- AuAgF5 (P-1): r²SCAN splitting between the top valence band and the next same-spin band 0.01 eV
- IrRuLa2Ge4 (Amm2): r²SCAN Im ε_inter at ħω = 3 eV 10, Im ε_inter at ħω = 5 eV 9.5
- NiPdSi (P42/mmc): r²SCAN room-temperature resistivity 6.7 μΩ·cm
- film of D022 NbGa3(001) on trigonal HfS2(0001): r2SCAN+rVV10 (remark: this method failed a lab check: work of separation) interface separation energy 0.62 J/m2
- ScCeK2Se4 (P2/m): r2SCAN+rVV10 Ce atomic magnetic moment μ(Ce) 1.00 μB
- ZnCd2MgTe4 (Cm): SCAN (remark: doubtful: it includes the strain energy of another functional's geometry) mixing enthalpy with respect to Cm Cd3ZnTe4 and Cm Mg3ZnTe4 0.261 meV atom⁻¹
- Pt3ZnO6 (Cmmm), F_O defect, Wyckoff 4j, x = 0, y = 0.15, z = 0.5: r2SCAN with HSE06 band edges (remark: further charges may be stable) unpaired electron number in the q = +1 state 0.00, unpaired electron number in the q = 0 state 1
- AlAu14Mn (P4/mmm): r²SCAN 3d-projected local density of states at the Fermi level per eV per manganese atom 0.28, 5d-projected local density of states at the Fermi level per eV per gold atom 0.096, 3p-projected local density of states at the Fermi level per eV per aluminum atom 0.45
- tetragonal GeP: r²SCAN incompressibility 85 GPa
- AuPd5Ge(1 0 0) (P4/mmm), a half layer of Pd2Au termination above Pd3Ge: r²SCAN Pd surface-atom displacement along the outward normal, referenced to the slab center -0.13 angstrom, Au surface-atom displacement along the outward normal, referenced to the slab center -0.15 angstrom
- MoO3 (Pbcn): HSE06 calculated lowest direct bandgap 2.69 eV, calculated band gap with SOC 2.68 eV, D_calc 4.24 g/cm^3 [experiment: MoO3 (molybdite, orthorhombic, Pnma): density 4.692 g/cm³ (294 K); MoO3 (orthorhombic alpha-MoO3, Pnma): smallest direct gap 3.2 eV (nanostructure, diffuse reflectance spectroscopy); MoO3 (orthorhombic, Pnma): band gap 3.03 eV (powder, UV-vis diffuse reflectance)]
- SeF (P1): r2SCAN+rVV10 E above hull 50 meV atom⁻¹, E_coh 2.89 eV atom⁻¹, D_calc 3.88 g/cm^3
- P-3m1 CaI2(0001) on R-3m Al4C3(0001): r2SCAN+rVV10 with HSE06 band edges VBO (CaI2 − Al4C3) -2.27 eV, CBO (CaI2 − Al4C3) -0.136 eV
- IrLaCa2 (Cmcm): HSE06 enthalpy of formation -0.42 eV atom⁻¹
- W2InScN6 (Pm), biaxially strained by -1% in the (100) plane: PBEsol minimum optical phonon frequency ω_min at the Γ point (imaginary modes negative) 49.69 1/cm
- MgBi2O6 (P42/mnm), electrons: r2SCAN + SOC (remark: The undoped crystal's own electrons and holes change the coefficient by 10 μV/K or more up to 10¹⁸ per cm³ at 300 K, up to 10¹⁹ at 600 K and up to 10¹⁹ at 900 K, and the second set's often at heavier doping and lower temperature too. Those values hang on the gap, and on giving electrons and holes the same relaxation time. r2SCAN usually makes a gap too narrow. HSE06 gives these bands a gap of 1.09 eV) highest power factor normalised by the relaxation time at room temperature 1.7 ×10¹⁰ W/(m K² s), highest power factor normalised by the relaxation time at 600 K 4.4 ×10¹⁰ W/(m K² s), highest power factor normalised by the relaxation time at 900 K 7.8 ×10¹⁰ W/(m K² s)
- KMgFeP2O8 (P21/c): r2SCAN+U atomic volume 12.9 Å3/atom
- film of cubic HoTe(100) on rhombohedral CuAlO2(11-20): r2SCAN+rVV10 (remark: this method failed a lab check: work of separation) interface separation energy 0.944 J/m2
- C14H8AgN5 (C2/c): r2SCAN+rVV10 minimum carbon–hydrogen bond distance d_min 1.08 angstrom, minimum carbon–nitrogen bond distance d_min 1.16 angstrom, C–C nearest-neighbor distance 1.38 angstrom, minimum silver–nitrogen bond distance d_min 2.20 angstrom
- ZnScMg2 (P4mm): HSE06 (remark: doubtful: it includes the strain energy of another functional's geometry) enthalpy of formation -0.14 eV atom⁻¹
- PaY6O12 (R-3): r²SCAN N(E_F) 0.56 per eV per atom
- Na2IrH2F8 (C2/m): HSE06 maximum absolute site-projected moment within Ir spheres 0.54 μB
- BiCoY4 (P21/c): r²SCAN Bi 6p PDOS per atom integrated over occupied states 3.8, occupied Bi 6p band center relative to the Fermi level -2.90 eV
- B2 IrLu (Pm-3m): r²SCAN enthalpy of formation -1.01 eV atom⁻¹ [experiment: formation enthalpy -171 kJ/mol (298 K, high temperature calorimetry)]